tetragonal Bi2O2Te(103) in I4/mmm was studied in r2SCAN+rVV10, where its surface energy equals 0.6 J/m2. Within PBEsol + spin-orbit coupling, IrAl4Ge in I41/amd is found to have a resistivity at 300 K (a) of 18 μΩ cm and a resistivity at 300 K (c) of 17 μΩ cm. Within r2SCAN, hexagonal Ti5Ga4 in P6_3/mcm (remark: the magnetic order is undecided) is found to have a largest atomic moment of 0.65 μB, a magnetisation of 0.20 T, a size of the spin polarisation at Fermi level of 0.00 % and a lead of parallel spins over the best other order of 1 meV per magnetic atom. Within r2SCAN+rVV10, ML bismuth oxyiodide/palladium ditelluride is found to have a unrelaxed work of separation of 0.231 J/m², a spacing of 3.635 Å, a work function of the contact of 4.799 eV and a change of vacuum level on adding the sheet of -0.110 eV. Within r2SCAN + spin-orbit coupling, n-type conduction in monoclinic CaYBiSe4 in P2/m is found to have a Seebeck coefficient at 300 K (doping 1e+18 per cm³) of -497 μV/K, a Seebeck coefficient at 300 K (doping 1e+19 per cm³) of -301 μV/K, a Seebeck coefficient at 300 K (doping 1e+20 per cm³) of -123 μV/K and a Seebeck coefficient at 300 K (doping 1e+21 per cm³) of -21 μV/K. Within r2SCAN+rVV10, the (001) surface of C9H11Cd2NO13 in P-1 (ending in H over 2 H (out of H2O), half a plane of H, O (out of H2O), O, HO and Cd) is found to have a surface energy of 0.5 J/m2. Within r2SCAN, orthorhombic Ca3Ni6Sb4As2 in Immm is found to have a field gradient Vzz (Sb) of 22.2 ×10²¹ V/m², a field gradient's asymmetry (Sb) of 0.12, a quadrupole coupling size (Sb) of 291 MHz, a highest NQR line (Sb) of 87.0 MHz, a field gradient Vzz (As) of 12.2 ×10²¹ V/m² and a field gradient's asymmetry (As) of 0.36. Within r2SCAN, Y2TiAu3Al4 in P-4m2 is found to have a states at the Fermi level of 0.45 per eV per atom. Within r2SCAN+rVV10, cubic BiTeI in F-43m is found to have an energy of formation of -0.4 eV/atom. As measured, BiTeI (P3m1) has a formation enthalpy of -82.58 kJ/mol, or -0.2853 eV/atom (298 K, EMF data of Aliev and Babanly 2008). monoclinic Rb4NaPu3O8 in C2/m was studied in r2SCAN+U, where its mean Bader charge (Rb) equals 0.81 e, its mean Bader charge (Na) equals 0.87 e, its mean Bader charge (Pu) equals 2.23 e and its mean Bader charge (O) equals -1.35 e. Within r2SCAN+rVV10 shifted to the HSE06 gap, monoclinic LiCrP2S7 in C2 is found to have a refractive index at long wavelengths of 2.16, an electronic permittivity of 4.68, a refractive index at 589 nm of 2.27, a birefringence at long wavelengths of 0.193, a birefringence at 589 nm of 0.245 and a Abbe number of 13. Within r2SCAN, δ-AuSn is found to have a density of states within about 0.4 eV of the Fermi level of 0.329 states/eV per atom. MgAu12In3 in P4/mmm was studied in r2SCAN, where its unscreened plasma energy of free electrons equals 7.55 eV, its least unscreened plasma energy over polarisations equals 7.26 eV, its plasmonic quality −ε1/ε2 at 633 nm equals 1.3, its sunlight absorbed by an opaque piece equals 22 %, its daylight through a 10 nm film equals 36 % and its width of hyperbolic range equals 0.00 eV. Magnesium incorporated on the copper sublattice in stannite-type Cu2CdSnS4 (at the allowed chemical potentials that minimize its formation energy) was studied in r2SCAN with HSE06 band edges, where its formation energy with Fermi level at valence band top (charge +1) equals -0.17 eV and its formation energy with Fermi level at valence band top (charge 0) equals 0.89 eV. Within r2SCAN+rVV10, trigonal GeB2O3F2 in P31m is found to have a gap slope with pressure of 29.7 meV/GPa, a calculated gap slope with log volume of -1.68 eV, a calculated least direct gap slope with log volume of -1.87 eV and a hydrostatic bulk modulus of 56.4 GPa. Within r2SCAN, a pair made of magnesium incorporated on the indium sublattice and molybdenum incorporated on the indium sublattice in bixbyite In2O3 in Ia-3 is found to have a binding energy (positive if they attract) (Mg_In(-1) + Mo_In(+3) → Mg_In–Mo_In(+2)) of 1.23 eV and a binding energy (positive if they attract) (Mg_In(-1) + Mo_In(+2) → Mg_In–Mo_In(+1)) of 0.85 eV. Y2Au4Al3 in Cmce was studied in r2SCAN, where its field gradient Vzz (Y) equals 3.53 ×10²¹ V/m² and its field gradient's asymmetry (Y) equals 0.62. Within r2SCAN, rhombohedral CaLaMg2Au4 in R-3m is found to have a plasma frequency of 4.65 eV, a rms Fermi velocity of 6.09 ×10⁵ m/s, a resistivity times mean free path of 15.1 ×10⁻¹⁶ Ω m², a lowest plasma frequency of 3.54 eV, a highest plasma frequency of 5.11 eV and a resistivity times mean free path along best axis of 12.9 ×10⁻¹⁶ Ω m². monoclinic Mn2VBr6 in C2/m was studied in r2SCAN+U+rVV10, where its electrons per atom (filled shells, Mn 3d) equals 5.2, its band centre from the valence band top (filled shells, Mn 3d) equals -4.04 eV, its electrons per atom (filled shells, V 3d) equals 3.7, its band centre from the valence band top (filled shells, V 3d) equals -0.83 eV, its electrons per atom (filled shells, Br 4p) equals 5.5 and its band centre from the valence band top (filled shells, Br 4p) equals -3.12 eV. In4N3Sb in Pm was studied in PET-OMat-S (machine-learned potential), where its lowest optical phonon at the zone centre (negative if imaginary) equals 48.83 cm⁻¹. Within r2SCAN+U, cubic In2V2O7 in Fd-3m is found to have an energy of formation of -2.2 eV/atom. Within r2SCAN, FeCu5Al2 in P4/mmm is found to have a permittivity at 633 nm (ε1) of -11 and a permittivity at 633 nm (ε2) of 12. triclinic Ag16Cd7RuSi8O32 in P1 was studied in r2SCAN, where its energy of formation equals -1.4 eV/atom. monoclinic KIrCl4 in C2/c was studied in r2SCAN+rVV10 shifted to the HSE06 gap, where its refractive index at long wavelengths equals 1.84, its electronic permittivity equals 3.37, its refractive index at 589 nm equals 1.89, its birefringence at long wavelengths equals 0.106, its birefringence at 589 nm equals 0.132 and its Abbe number equals 21. Within HSE06 + spin-orbit coupling, valence-band holes in chalcopyrite Ga0.5Al0.5P is found to have a Seebeck coefficient at 600 K (doping 1e+18 per cm³) of 650 μV/K, a Seebeck coefficient at 600 K (doping 1e+19 per cm³) of 453 μV/K, a Seebeck coefficient at 600 K (doping 1e+20 per cm³) of 260 μV/K and a Seebeck coefficient at 600 K (doping 1e+21 per cm³) of 96 μV/K. monoclinic TlAuI2 in C2/m (-0.5% [001] uniaxial strain) was studied in DD-r2SCANH, where its calculated band gap equals 3.0 eV. Within r2SCAN, BaCu2Ga in P63/mmc is found to have a nearest neighbours (Cu–Ga) of 2.49 Å and a nearest neighbours (Ba–Cu) of 3.16 Å. tetragonal FeCoAl in I4mm was studied in HSE06, where its calculated band gap equals 0.0 eV. SrLiZnAs2 in I-4m2 was studied in MS-B86bl (remark: doubtful: it includes the strain energy of another functional's geometry), where its energy of formation equals -0.7 eV/atom. Within r2SCAN, tetragonal Zr4FeRh3 in P4/mmm is found to have a states at the Fermi level of 0.66 per eV per atom. rhombohedral ZnAlPSe in R3m was studied in r2SCAN (remark: signs depend on the cell's orientation), where its piezoelectric strain coefficient (d15) equals 1.2 pC/N, its piezoelectric strain coefficient (d22) equals -0.1 pC/N, its piezoelectric strain coefficient (d31) equals 0.0 pC/N and its piezoelectric strain coefficient (d33) equals 0.9 pC/N. tetragonal YPd2O4 in I4_1/a was studied in r2SCAN (remark: may be too low, without LO-TO splitting), where its highest phonon frequency equals 614 cm-1.